Laboratory data

| composition | volume of the unit cell [Å³], experimental |
|---|---|
| Te (P3221, 3 atoms per cell, 293 K, selected value from a critical compilation) | 102 |
| Ge2W (Pnma, Z = 4, ICSD cell quoted in a database entry) | 188 |
| Ho2Au5F21 (P-1, Z = 2, diffraction) | 848 |
| AuSb2 (aurostibite, Pa-3, Z = 4) | 295 |
| SrS2 (I4/mcm, 12 atoms per cell, cell quoted from ICSD entry 642) | 283 |
| BaAl4Se7 (Pc, Z = 2, 93 K, diffraction) | 608 |
| Sr2FeMoO6 (I4/m, Z = 2, 295 K, powder XRD) | 246 |